Computed values

DFT (r2SCAN) gives YRh2Ga3 (Cmcm) an average volume per atom of 17.2 Å3/atom.
DFT (r2SCAN) predicts that Ru2GdGe2 (No. 139) has an EFG Vzz (Gd) of -19.0 ×10²¹ V/m², an asymmetry parameter η of the Gd EFG tensor of 0.00, a magnitude of e²qQ/h at the Gd site of 585 MHz, a highest NQR transition frequency for Gd of 292 MHz, an EFG Vzz (Ru) of 4.44 ×10²¹ V/m² and an asymmetry parameter η of the Ru EFG tensor of 0.00.
DFT (r2SCAN) gives ordered TiGe0.25Si0.75 (No. 11) (at 300 kelvin) a median mean free path of heat carriers of 73 nm, a median group speed of heat-conducting phonon modes of 4.0 km/s and a median lifetime of the phonons responsible for heat conduction of 16 ps.
In the lab, unstrained Ni3Ta (I4/mmm) shows a volume of 12.26 Å³/atom (diffraction). r²SCAN+SOC predicts that D022 Ni3Ta (No. 139) (-1.2% isotropic strain within the (100) plane) has an average volume per atom of 11.9 Å3/atom.
DFT (r2SCAN) gives AlMoNbTi (No. 216) a mean Bader charge on titanium atoms of 1.18 e, a mean Bader charge on niobium atoms of 0.18 e, a mean Bader charge on molybdenum atoms of -1.12 e and a mean Bader charge on aluminum atoms of -0.23 e.
r²SCAN+U gives AcCoIrO6 (P312) an in-plane (ab) hole effective mass of 7.6 m_0 and a hole effective mass along c of 7.0 m_0.
hybrid DFT (HSE06) gives the (100) surface of YTaGe (P4/nmm) (8.0 Å film) (remark: doubtful: it includes the strain energy of another functional's geometry) a surface formation energy of 1.88 J/m^2.
DFT (r2SCAN) gives Ni5TiP (No. 123) a Ti 3d contribution to N(EF) in states per eV per Ti atom of 0.43, a Ni 3d contribution to N(EF) in states per eV per Ni atom of 0.43 and a P 3p contribution to N(EF) in states per eV per P atom of 0.37.